Calculated properties

B1 GaN by GGA-PBEsol → volume 9.4 Å³/atom [measured: GaN (P63mc): volume 11.52 Å³/atom (diffraction)]
Y6CTe2 (space group P21/c, monoclinic) by r2SCAN+rVV10 → mean Bader charge (Y) 1.03 e, mean Bader charge (C) -2.42 e, mean Bader charge (Te) -1.89 e
Ti3Os5Ge2 (space group I4/m), (120) surface by r²SCAN → surface energy 2.66 J/m2
YNiGaAl3 (space group Cmcm, orthorhombic) by r²SCAN → resistivity times mean free path along worst axis 33.1 ×10⁻¹⁶ Ω m²
Mg2PdNi (space group P4/mmm, tetragonal) by HSE (remark: doubtful) → mean Fermi velocity 7.738 10⁵ m/s
BiF3 (space group P-3c1, trigonal) by HSE → electronic permittivity 3.47, refractive index 1.86, birefringence 0.009, reflectance below the gap 0.091, electronic polarisability 5.54 Å³ per formula unit [measured: BiF3 (cubic, Fm-3m): refractive index 1.74 (at 589 nm)]
SrPb6Cu2S8 (space group C222) by HSE → computed least direct gap 1.36 eV
C12H38CuN16O12 (space group P-1, triclinic) by r2SCAN+rVV10 → magnetic moment 0.01 μB/atom